Computed values

Formula; Symmetry; Case; Theory; Eem(Mn²⁺) [eV]
double perovskite Sr2CdTeO6; -; -; a hybrid's calculation of manganese's light (HSE06 ΔSCF on r2SCAN+U's structure, scaled to measurement); 2.22
Mg3ZnO4; Pm-3m; -; a hybrid's calculation of manganese's light (HSE06 ΔSCF on r2SCAN+U's structure, scaled to measurement); 1.745
double perovskite Ba2CaTeO6; -; -; a hybrid's calculation of manganese's light (HSE06 ΔSCF on r2SCAN+U's structure, scaled to measurement); 2.346
Ba2MgB6O12; R-3; -; a hybrid's calculation of manganese's light (HSE06 ΔSCF on r2SCAN+U's structure, scaled to measurement); 2.03
Cd3Al2Ge3O12; Ia-3d; -; a hybrid's calculation of manganese's light (HSE06 ΔSCF on r2SCAN+U's structure, scaled to measurement); 2.21
ordered MgTe0.25Se0.5S0.25; Pmn21; ion: Mn2+, site: Mg; a hybrid's calculation of manganese's light (HSE06 ΔSCF on r2SCAN+U's structure, scaled to measurement); 2.163